Simulation summary

Crystal	Space group	System	experimental value	Method	Remark	Result
Ga₄BNP₄	#8	-	-	DFT (r2SCAN)	-	hole mass (harmonic mean over directions) 0.252 m_e
Ca₅Bi₃F	#140	interstitial hydrogen atom	-	hybrid DFT (HSE06)	-	transition level above valence band (0/-1) 0.00 eV; transition level below conduction band (0/-1) 0.42 eV
SnPbGeTe₃	#9	-	-	DFT (PBEsol)	-	density 7.111 g/cm³; mean distance to the nearest neighbour 2.936 Å; lattice constant a 7.641 Å; lattice constant b 13.15 Å; lattice constant c 7.671 Å; β of the conventional cell 108.8 °
Cs₂NiF₅	#123	-	-	DFT (LDA)	doubtful: it includes the strain energy of another functional's geometry	formation energy -2.62 eV/atom
C₆H₁₀O₆	#5	under an applied pressure of 2 GPa	-	rVV10	doubtful	hole mass (harmonic mean over directions) 2.431 m_e
TaRh₂Cu	#123	-	-	DFT (r2SCAN)	-	theoretical band gap 0.00 eV
TaRuCoPt	Pmmm	-	-	r2SCAN-L	-	density of states within about 0.4 eV of the Fermi level 0.718 states/eV per atom
MgZnO₂	#26	(110) face, outermost layer MgZnO₂, subsurface MgZnO₂, from the bulk band edges	-	DFT (r2SCAN)	-	surface ionization energy 6.00 eV
Ti₂CrCoIr₂Ga₂	#115	-	-	DFT (r2SCAN)	-	bulk modulus 193 GPa
Mg₂Rh₅BeB₂	#127	-	-	DFT (r2SCAN)	-	states at the Fermi level per eV per atom of its element (Rh 4d) 0.37; states at the Fermi level per eV per atom of its element (B 2p) 0.15
Fe₅IrPt₄	#47	-	-	DFT (r2SCAN)	-	plasma frequency 3.22 eV; rms Fermi velocity 3.73 ×10⁵ m/s; resistivity times mean free path 19.0 ×10⁻¹⁶ Ω m²; lowest plasma frequency 2.38 eV; highest plasma frequency 4.35 eV; resistivity times mean free path along best axis 10.7 ×10⁻¹⁶ Ω m²
Al₅Sb₃Te₃	#25	-	-	HSE06 + SOC	-	undoped conductivity over relaxation time (a, 900 K) 0.0021 ×10¹⁸ per Ω m s; undoped conductivity over relaxation time (b, 900 K) 0.00055 ×10¹⁸ per Ω m s; undoped conductivity over relaxation time (c, 900 K) 0.00080 ×10¹⁸ per Ω m s
HgCd₃SeTe₃	#156	-	-	DFT (r2SCAN)	-	hole mass (harmonic mean over directions) 0.123 m_e
Nb₃V	#225	-	-	DFT (r2SCAN)	-	elastic constant (C11) 248 GPa; elastic constant (C12) 112 GPa; elastic constant (C44) 27.9 GPa
Cs₂PdBr₂F₂	#25	-	-	r2SCAN+rVV10	-	electron mass (along b) 0.70 m_e; electron mass (along c) 1.9 m_e; electron mass (along a) 14 m_e
PtPdSi₄	#123	-	-	hybrid DFT (HSE06)	-	density of states within about 0.2 eV of the Fermi level 0.230 states/eV per atom
ZnGaPS	#160	-	-	DFT (r2SCAN)	-	vibrational free energy (50 K) 43 meV/atom; vibrational free energy (100 K) 40 meV/atom; vibrational free energy (200 K) 26 meV/atom; vibrational free energy (298 K) 2 meV/atom; vibrational free energy (600 K) -113 meV/atom; vibrational free energy (1000 K) -322 meV/atom
Sr2Ag3ZnIn4	P-4m2	-	-	DFT (r2SCAN)	-	states at the Fermi level 0.45 per eV per atom
NdOsSi₃	#107	-	-	DFT (r2SCAN)	-	rms displacement along one axis at 0 K (Nd) 0.034 Å; rms displacement along one axis at 0 K (Os) 0.027 Å; rms displacement along one axis at 0 K (Si) 0.052 Å
Ra₂ScO₃Cl	#129	-	-	DFT (r2SCAN)	-	theoretical least direct gap 4.27 eV; theoretical band gap with spin-orbit coupling 4.04 eV
MgF₂(100) on top of monoclinic Al₂O₃(100)	-	-	-	r2SCAN+rVV10 with HSE06 band edges	-	valence offset (film less substrate) -2.79 eV; conduction offset (film less substrate) 0.200 eV
K2HgUI6	R3	-	-	r2SCAN+U	-	magnetisation 0.045 T
Th3P4-type La₃S₄	-	using the r²SCAN-relaxed structure	bulk modulus = 74 GPa	RPA	-	bulk modulus 93 GPa
TiV3Ga2C2	P3m1	-	-	DFT (r2SCAN)	-	states at the Fermi level 0.44 per eV per atom
RuRhCo	#107	neutral rhodium vacancy, supercell size: 27 atoms, reference: pure elements	-	DFT (PBEsol)	-	formation energy 2.47 eV
CuAu₆Zn₂	#136	-	-	DFT (r2SCAN)	-	quadrupole coupling size (Zn) 2.49 MHz; highest NQR line (Zn) 0.728 MHz
alpha-quartz SiO₂	#152	-	volume = 12.55 Å³/atom (diffraction)	DFT (PBEsol)	-	volume 12.9 Å³/atom
Y3Zr4	P63/m	-	-	DFT (r2SCAN)	-	unscreened plasma energy of free electrons 2.29 eV; least unscreened plasma energy over polarisations 2.06 eV; lowest plasmon 14.22 eV; plasmonic quality −ε1/ε2 at 633 nm 0.17; sunlight absorbed by an opaque piece 40 %; daylight through a 10 nm film 21 %
Cs₂Cu₂AuBr₆	#12	-	-	r2SCAN+rVV10	-	unscreened plasma energy of free electrons 1.61 eV; least unscreened plasma energy over polarisations 0.08 eV; lowest plasmon 19.04 eV; interband onset 0.55 eV; sunlight absorbed by an opaque piece 83 %; daylight through a 10 nm film 82 %
SrCeCuSeS₂	#63	-	-	DFT (r2SCAN)	-	nearest neighbours (Cu–S) 2.32 Å; nearest neighbours (Cu–Se) 2.51 Å; nearest neighbours (Ce–S) 2.85 Å; nearest neighbours (Sr–S) 3.07 Å
WAl₁₂	#204	-	density = 3.88 g/cm³ (cubic)	DFT (r2SCAN)	-	shear modulus 64.1 GPa; Young's modulus 157 GPa; Poisson ratio 0.23; density 3.93 g/cm³; hydrostatic bulk modulus 96.7 GPa; universal anisotropy index 0.00
Cr₂Mn₄GeSiC₂	#38	element: C, hole: whole	-	r2SCAN, with a whole hole	-	cross-section at the first peak of the C K edge with a whole hole 2.410 Mb